With RPBE, we obtain for Ag3BiTe3 (space group R-3, No. 148) (compare: mixture) a RPBE equilibrium volume of 31.18 Å^3/atom and a RPBE formation energy of -0.123 eV per atom.

Experiment gives Ge13Ru4Sm3 (Pm-3n) a volume of 18.32 Å³/atom (diffraction). With RPBE, we obtain for Ge13Ru4Sm3 (space group Pm-3n, No. 223) (compare: mixture) (remark: 4f levels left out) a RPBE equilibrium volume of 19.27 Å^3/atom and a RPBE formation energy of -0.408 eV per atom.